First-principles data

Within PBEsol+DMFT, Al3Fe2Ir in P4/mmm, no. 123 is found to have a Sommerfeld constant of 27.330 mJ/(mol K²).
Within PBEsol+DMFT, Cu2Rh5 in Immm, no. 71 is found to have a Sommerfeld constant of 28.357 mJ/(mol K²).
Within PBEsol+DMFT, MnTa2 in I4/mmm, no. 139 is found to have a Sommerfeld constant of 3.219 mJ/(mol K²).
Within PBEsol+DMFT, the (1 0 1) surface of ErGa4V2 in I4/mmm, no. 139 (t_film = 4.0 Å) is found to have a Sommerfeld constant of 18.753 mJ/(mol K²).
In experiments on As2Ni2Sr (I4/mmm), the Sommerfeld coefficient is 8.7 mJ/(mol K²) (from 0.7 to 3 K, from the heat capacity, on a single crystal). As2Ni2Sr in I4/mmm, no. 139 (ε_biax = +3% in the (100) plane) was studied in PBEsol+DMFT, where its Sommerfeld constant equals 8.085 mJ/(mol K²).
CoCu3 in Pmmm, no. 47 was studied in PBEsol+DMFT, where its Sommerfeld constant equals 39.544 mJ/(mol K²).
Within PBEsol+DMFT, a (100) surface slab of AlPt8 (film thickness ~8 Å, {110}-oriented with respect to the parent cubic axes, Pd in place of the outermost Pt) is found to have a Sommerfeld constant of 25.848 mJ/(mol K²).
BaCuO2 in Cmmm was studied in PBEsol+DMFT, where its Sommerfeld constant equals 2.000 mJ/(mol K²).
Within PBEsol+DMFT, Cr3FeV2 in R-3m, no. 166 is found to have a Sommerfeld constant of 32.784 mJ/(mol K²).
CrFe2Ru in I-4m2, no. 119 was studied in PBEsol+DMFT, where its Sommerfeld constant equals 26.804 mJ/(mol K²).
Within PBEsol+DMFT, GeTi in Immm, no. 71 is found to have a Sommerfeld constant of 4.266 mJ/(mol K²).
Within PBEsol+DMFT, BFeY in P4/nmm, no. 129 is found to have a Sommerfeld constant of 12.306 mJ/(mol K²).